r²SCAN run on Ti3Pd3Au2 [P4/mmm] finished: calculated band gap = 0.00 eV
HSE run on ZnO2 [Pa-3] finished: calculated band gap = 4.47 eV; vs lab value: ZnO2 (Pa-3): band gap = 4.6 eV (nanostructure, optical absorption)
HSE run on C12H12CdN10O2 [P2_1/c, No. 14] finished: calculated band gap = 4.37 eV
HSE run on AgRb6F8 [P-1, No. 2] finished: calculated band gap = 2.91 eV
r²SCAN run on CuNiBa [P-6m2, No. 187] finished: calculated band gap = 0.00 eV
DFT-LDA run on W3Ti2Ta [Amm2, No. 38] finished: calculated band gap = 0.00 eV
HSE06+D3 run on skippenite (Bi2TeSe2) [R-3m] finished: calculated band gap = 1.04 eV; vs lab value: Bi2TeSe2 (alloy, R-3m): band gap = 0.25 eV (ARPES at 10-80 K)
r2SCAN+rVV10 run on β-sodium metavanadate [Pnma, No. 62] finished: calculated band gap = 3.40 eV; vs lab value: NaVO3 (C2/c): band gap = 3.1 eV (powder, 295 K, diffuse reflectance)
BEEF-vdW run on Ca2V2Ni11Pd [I4/mmm] finished: calculated band gap = 0.00 eV
r²SCAN run on Al2In3AsSb4 [R3m, No. 160], (10-10) biaxial strain, ε = -2% finished: calculated band gap = 0.00 eV
B3LYP run on Bi2CdS4 [C2/m] finished: calculated band gap = 2.68 eV
HSE run on ZnSn(SO4)2 [R-3] finished: calculated band gap = 5.59 eV
GGA-PBEsol run on tetragonal zircon BiVO4 [I41/amd] finished: calculated band gap = 2.54 eV
r2SCAN+rVV10 run on C6H6MnO6S [Pnma, No. 62] finished: calculated band gap = 1.57 eV
HSE run on Al2CTe [I-42d] finished: calculated band gap = 1.40 eV
HSE run on Li7Nb12S24 [P-1] finished: calculated band gap = 0.00 eV